DFT results

| Crystal | Space group | System | Functional | Remark | Result | experiment |
|---|---|---|---|---|---|---|
| cubic thorium arsenide Th₃As₄ | I4̄3d | temperature: 600, bands: hse06, carriers: holes, doping: 19 | perturbation theory (r2SCAN) | - | optical dielectric constant (AMSET input) 19.9 | - |
| LiRhS2 | P-3m1 | - | DFT-r2SCAN | - | formation energy per atom -0.97 eV atom⁻¹ | - |
| KMo3Te3 | P63/m | - | r2SCAN+rVV10 | - | shear elastic modulus 23 GPa; Young's modulus (Y) 56 GPa | - |
| orthorhombic potassium copper oxide K₃CuO₃ | Cmcm | - | DFT-r2SCAN | - | mass density 2.88 g/cc; energy relative to competing phases 34 meV per atom; E_coh 3.31 eV atom⁻¹ | - |
| triclinic barium nitride Ba₂N₃ | P1̄ | - | r2SCAN+rVV10 | - | mass density 4.68 g/cc; E_coh 4.46 eV atom⁻¹; N(E_F) 0.57 per eV per atom | - |
| hexagonal lithium scandium silicide LiScSi | P6̄2m | - | DFT-PBE | - | shear elastic modulus 54 GPa; Young's modulus (Y) 129 GPa | - |
| rhombohedral sodium platinum boride Na₃Pt₇B₂ | R3̄m | - | DFT-r2SCAN | - | formation energy per atom -0.45 eV atom⁻¹ | - |
| Ge-doped GaAs (1×10¹³ cm⁻³) under +0.45% strain | - | - | VASP (PBEsol) | the next with an even envelope | ΔE to the next level 14.8 meV | - |
| tetragonal lanthanum manganese gallium germanide La₂Mn₂GaGe₃ | I4̄m2 | - | DFT-r2SCAN | - | magnetic moment per atom 0.00 μB/atom | - |
| trigonal calcium magnesium iron arsenide Ca₂Mg₃FeAs₄ | P3m1 | - | DFT-r2SCAN | - | volume per atom 22.5 Å³ per atom | - |
| SiHBr3·H2O | P1 | - | rev-vdW-DF2 | - | formation energy per atom -0.71 eV atom⁻¹ | - |
| tetragonal K-Pd-Tl-Al compound KPd₂TlAl | I4/mmm | - | r2SCAN+rVV10 | - | formation energy per atom -0.49 eV atom⁻¹ | - |
| Ba2OTe | P4/nmm | - | r2SCAN+rVV10 | - | formation energy per atom -2.52 eV atom⁻¹ | - |
| AlB2-type ZrB2 | P6/mmm | at 5 GPa | WC | - | N(E) within ~0.2 eV of E_F 0.101 states/eV per atom | - |
| ZrNbB2 | Amm2 | - | linear response in PBEsol | - | electron-phonon coupling constant 0.30 | - |
| cubic ordered Zr₀.₅Ti₀.₅Tc | Fm3̄m | - | DFT-r2SCAN | - | volume per atom 16.2 Å³ per atom | - |
| rhombohedral indium gallium magnesium oxide InGaMgO₄ | R3m | - | PBE0 | - | calculated direct band gap 4.575 eV | - |
| monoclinic lithium manganese titanium oxide LiMn₂Ti₃O₈ | C2/m | - | DFT-r2SCAN | - | mass density 4.08 g/cc; energy relative to competing phases 131 meV per atom; E_coh 5.92 eV atom⁻¹ | - |
| trigonal CdBeSSe | P3m1 | - | HSE06@PBE | - | calculated bandgap energy 2.87 eV | - |
| tetragonal barium palladium antimonide BaPd₂Sb₂ | I4/mmm | - | DFT-r2SCAN | - | magnetic moment per atom 0.00 μB/atom | - |
| Ni2In-type MnCoSi | P6₃/mmc | - | DFT-r2SCAN | - | highest magnetic moment on any atom 3.28 Bohr magnetons; saturation magnetization 0.00 T; magnitude of the spin polarisation P at the Fermi energy 0.0 %; energy of the lowest non-ferromagnetic order relative to the ferromagnetic state -23 meV per magnetic atom | MnCoSi (Pnma): ordered moment 2.2 μB (powder, for Mn, neutron diffraction) |
| tetragonal calcium zinc nitride Ca₃ZnN₄ | P4/mmm | - | DFT-r2SCAN | - | mass density 3.27 g/cc; energy relative to competing phases 92 meV per atom; E_coh 4.04 eV atom⁻¹; N(E_F) 0.31 per eV per atom | - |
| orthorhombic barium monosilicide | Cmcm | - | DFT (LDA) | - | N(E) within ~0.2 eV of E_F 0.357 states/eV per atom; mean Fermi speed 3.348 10⁵ m/s | - |
| tetragonal CeOsPN | P4/nmm | - | DFT-r2SCAN | - | volume per atom 16.5 Å³ per atom | - |
| orthorhombic Th₂AsON | Cmmm | - | DFT-HSE06 | - | calculated minimum direct band gap 1.23 eV; calculated band gap including spin-orbit coupling 1.04 eV; mass density 9.66 g/cc; energy relative to competing phases 22 meV per atom | - |
| orthorhombic potassium nickel phosphate | Pna2₁ | - | r2SCAN+U | - | volume per atom 14.0 Å³ per atom | volume 14.12 Å³/atom (diffraction) |
| stannite Cu₂CdSnTe₄ | - | - | DFT-HSE06 | - | calculated bandgap energy 0.34 eV | - |
| NpF4 | C2/m | - | DFT-r2SCAN | - | calculated minimum direct band gap 1.49 eV | - |
| CaMoO3 | Pnma | - | r2SCAN+U | - | highest magnetic moment on any atom 1.02 Bohr magnetons; saturation magnetization 0.00 T; energy of the lowest non-ferromagnetic order relative to the ferromagnetic state -62 meV per magnetic atom | - |
| KLiBr2 | P4/mmm | - | DFT-PBE | doubtful: the cell and its end members may not have kept one structure | E_mix (ref. LiBr and KBr, both Fm3̄m) 129.8 meV per atom | - |
| monoclinic AgBrCl | C2/m | - | r2SCAN+rVV10 | - | mass density 4.61 g/cc; energy relative to competing phases 76 meV per atom; E_coh 2.38 eV atom⁻¹ | - |
| HfThSi2O8 | I-4m2 | (100) surface, 3.4 Å film | DFT-r2SCAN | - | E_surf 1.01 J m-2 | - |